First-principles data

r²SCAN with HSE06 band edges predicts that the O self-interstitial in bismuth germanate in I-43d (at the chemical potential limit most favorable to the defect) (remark: further charges may be stable) has a formation energy with Fermi level at valence band top (charge +1) of 1.75 eV, a formation energy with Fermi level at valence band top (charge 0) of 2.56 eV, a formation energy with Fermi level at valence band top (charge -1) of 4.54 eV and a formation energy with Fermi level at valence band top (charge -2) of 6.28 eV.

r²SCAN shifted to the HSE06 gap + spin-orbit coupling predicts that NaLi2TlI4 in I-42m has a refractive index at long wavelengths of 1.86, an electronic permittivity of 3.47, a refractive index at 589 nm of 1.94, a birefringence at long wavelengths of 0.035, a birefringence at 589 nm of 0.041 and a Abbe number of 15.

r2SCAN predicts that NbNi2B2 in I4/mmm has a shear modulus of 177 GPa and a Young's modulus of 440 GPa.

r2SCAN gives Ni8P in I4/mmm a permittivity at 633 nm (ε1) of -13 and a permittivity at 633 nm (ε2) of 22.

r²SCAN with HSE06 band edges predicts that N-site Si in Sr2O(CN2) in R-3m has a transition level above valence band (0/-1) of 2.61 eV and a transition level below conduction band (0/-1) of 2.31 eV.

r²SCAN+U gives MgCrSi2O6 in P21/c a largest spin moment within a sphere of 3.14 μB and a best other order less best altermagnet of -1.0 meV per magnetic atom.

HSE06 gives N on O's site in Bi2(SO4)(TeO3)2 in C2/c (site 8f at 0.2 0.39 0.01) a transition level above valence band (+3/-1) of 1.76 eV and a transition level below conduction band (+3/-1) of 3.18 eV.

r2SCAN gives Gd4O4(BO3)Cl in P21/c an energy above hull of 0.0 meV/atom, a cohesive energy of 6.85 eV/atom and a density of 6.88 g/cm³.

r²SCAN+rVV10 predicts that 3C-Ag(111) on monoclinic Hf2Te(001) has a work of separation of 1.35 J/m², a shortest distance across of 2.87 Å and a contact potential of 1.10 eV.

r²SCAN+U predicts that Pb2Cu(AsO4)2 in C2/m has an energy above hull of 17 meV/atom, a density of 6.10 g/cm³ and a formation energy with spin-orbit coupling of -1.354 eV/atom.

r²SCAN+rVV10 gives Y5GeSe5 in C2/m a colour CIELAB (L*) of 56, a colour CIELAB (a*) of 6, a colour CIELAB (b*) of 0.00 and a colour CIELAB (C*) of 6.

PBEsol gives IrGa in Pnma a volume of 14.7 Å³ per atom. Experimentally, IrGa (Pm-3m) has a volume of 13.55 Å³/atom (diffraction).

r²SCAN+U+rVV10 gives CrH2P3O10·2H2O in P2/c an other spins edge below the valence band top of 1.14 eV and an other spins edge above the conduction band bottom of 0.70 eV.

PET-OMat-S (machine-learned potential) predicts that a neutral P-site vacancy (site 1 of 6) in In2GaAl3P6 in P3m1 (36-atom supercell, elemental reference states) has a defect formation energy of 1.84 eV.

r²SCAN+U gives 6H-BaFeO3 in P63/mmc an energy of formation of -2.19 eV per atom.

r²SCAN shifted to the HSE06 gap predicts that RbMgSn in C2/m has a refractive index at 589 nm (at 17° from c) of 3.73, a refractive index at 589 nm (at 23° from a) of 4.26 and a refractive index at 589 nm (along b) of 4.08.